Simulation summary

orthorhombic GeK2Li2S4 (C222, orthorhombic)
functional: HSE06
computed minimum direct energy gap: 4.00 eV
density: 2.20 g/cm^3
energy above the convex hull of competing phases: 19 meV per atom

cubic Laves phase Ir2Sc
functional: r2SCAN
volume per atom: 16.6 Å³ per atom
experiment: volume 16.53 Å³/atom (diffraction)